r2SCAN predicts that the (100) surface of MgZn4O5 (I-4) (14.4 Å film) has a theoretical bandgap of 1.59 eV. Experiment gives Zn0.8Mg0.2O (alloy, wurtzite, P63mc) an optical gap of 3.75 eV (film, 300 K, nominal composition, Mg fraction 0.1725 by EDX, Tauc plot of absorption).
PBE predicts that rock-salt LaAs (#225) (remark: without LO-TO splitting) has a highest phonon wavenumber at q = 0 (without LO–TO splitting) of 119 cm^-1.
r2SCAN+rVV10 gives cubic Ba3BeSe4 (#217) a magnetization M of 0.00 μB per atom.
PBEsol predicts that PtCuAl (P3m1) has a lowest ω_opt(Γ) (< 0 if imaginary) of 86.58 cm^-1, a ρab (phonon-limited, 300 K) of 9.258 μΩ-cm, a phonon-limited resistivity along the c axis at 300 K of 7.324 μΩ-cm, a dimensionless electron–phonon coupling λel-ph of 0.366 and an electron mean free path at 300 K of 10.14 nm.
r2SCAN predicts that trigonal EuYO3 (#156) has a ρ_calc of 6.87 g cm⁻³, an energy above the lowest-energy combination of other phases of 42 meV/atom and an energy of cohesion of 6.43 eV per atom.
r2SCAN predicts that KPH2 (Imm2) has a ρ_calc of 1.48 g cm⁻³, an energy above the lowest-energy combination of other phases of -48 meV/atom and an energy of cohesion of 2.58 eV per atom.
PBEsol gives Heusler ScAg2In a theoretical bandgap of 0.00 eV.
PBE predicts that trigonal Mg3Cd3SeS5 (#157) has a heat of formation of -1.01 eV per atom.
PBEsol gives cubic LiRhAl2 (#225) a cell volume per atom of 13.4 Å3/atom. As measured, it has a volume of 13.35 Å³/atom (diffraction).
PBEsol gives a (010)-oriented slab of CoPtSi2 (about 12 Å thick, orientation given in the ordered crystal's axes, with iridium in place of the outermost platinum) a mean nearest-neighbour (NN) spacing of 2.272 Å, a thickness excluding van der Waals radii of 10.59 Å and a separation between a replacement atom and the closest atom in the rest of the thin film of 2.301 Å.
LDA gives tetragonal Sc2AlN3 (#139) a heat of formation of -2.22 eV per atom.
PBE predicts that tetragonal Rb2HgO2 (#139) (in the unit cell of Cs2HgO2) (remark: doubtful) has a mh* (harmonic average over directions) of 2.925 m_e.
r2SCAN+U+rVV10 gives monoclinic V3O5F (#7) a ρ_calc of 4.59 g cm⁻³ and an energy above the lowest-energy combination of other phases of -8 meV/atom.
RPBE predicts that A15 Ti3Hg has a heat of formation of -0.21 eV per atom.
PBEsol gives orthorhombic K2SbNbO6 (#25) ((100)-plane biaxial strain: -3%) a strain energy Es of 30.31 meV/atom and an average in-plane stress (σxx + σyy)/2 (tensile > 0) of -14.23 GPa.
a switching path (energies and Berry phases in r2SCAN) predicts that rhombohedral AgZnScSe3 (#160) has an ideal polarisation reversal field of 104.9 MV/cm.
vdW-DF3-opt2 predicts that monoclinic InSe (#12) has a heat of formation of -0.48 eV per atom. As measured, InSe (phase not stated) has a formation enthalpy of -120 kJ/mol.
r2SCAN+rVV10 gives tetragonal NaBe4AlP4 (#119) a total (electronic + ionic) dielectric constant of 20.2.
r2SCAN predicts that rhombohedral Cs3Au3Sb2 (#166) has a ρ_calc of 6.80 g cm⁻³ and an energy of cohesion of 2.76 eV per atom.
vdW-DF3-opt2 gives orthorhombic PtSnS (#29) a ρ_calc of 9.81 g cm⁻³ and an energy above the lowest-energy combination of other phases of -106 meV/atom. In experiments on PtSnS (orthorhombic), the density is 10.06 g/cm³ (X-ray density).
r2SCAN predicts that triclinic YCu3Al4O12 (#2) (remark: the magnetic order is undecided) has a magnetization M of 0.10 μB per atom.
HSEsol gives triclinic BeGaBS4 (#1) a magnetization M of 0.00 μB per atom.
PBEsol predicts that hexagonal NbTa2CN2 (#187) has an electronic density of states near the Fermi level (within about 0.2 eV) of 0.395 states/eV per atom, an arithmetic mean of the Voigt and Reuss shear moduli of 217.8 GPa, a VRH Young's modulus of 536.6 GPa, a second-order elastic constant C11 of 606.9 GPa, a second-order elastic constant C12 of 208.2 GPa and a second-order elastic constant C13 of 137.3 GPa.
PBEsol gives rock-salt TaC (Fm-3m) an electronic density of states near the Fermi level (within about 0.4 eV) of 0.307 states/eV per atom, a polarization-averaged intraband plasma energy of 8.293 eV and an orientationally averaged ρλ figure of merit of 6.933 10⁻¹⁶ Ω m². In the lab, it shows a plasma energy of 7.9 eV (fit to optical phase data).